DFT results

| compound | symmetry | theory | bulk modulus [GPa] | measured |
|---|---|---|---|---|
| GaCuRh2Y4 | P4/mmm | r2SCAN | 93 | - |
| PbSr4Te5 | I4/mmm | r2SCAN+rVV10 | 38 | - |
| SnCdPb4Se6 | P-3m1 | PBEsol | 57 | - |
| RuYSi3 | I4mm | r2SCAN | 130 | - |
| C18H16CuNa2O16 | P-1 | r2SCAN+rVV10 | 29 | - |
| FeDy2B6 | Pmma | r2SCAN | 199 | - |
| BiIn4Ag2SbSe4 | C222 | PET-MAD-S 1.6+D3(BJ) (machine-learned potential) | 47 | - |
| SnO (tin monoxide) | Pbcm | r2SCAN+rVV10 | 30 | SnO (P4/nmm): bulk modulus = 35 GPa (powder, energy-dispersive X-ray diffraction under pressure) |